Within an estimate of Ce³⁺'s light (PBEsol ΔSCF and a learned potential's force constants, scaled to measurement), NaGdI4 in P2/m is found to have a predicted energy of the 5d–4f luminescence of Ce³⁺ of 2.91 eV. Mn2SnGe in P-1 was studied in r²SCAN (remark: the magnetic order is undecided), where its largest atom-resolved magnetic moment equals 3.89 μ_B, its magnetic polarization J equals 0.94 T, its modulus of the electron spin polarization P(E_F) equals 11 % and its energy advantage of parallel spin alignment over the best alternative arrangement equals -3 meV per magnetic atom.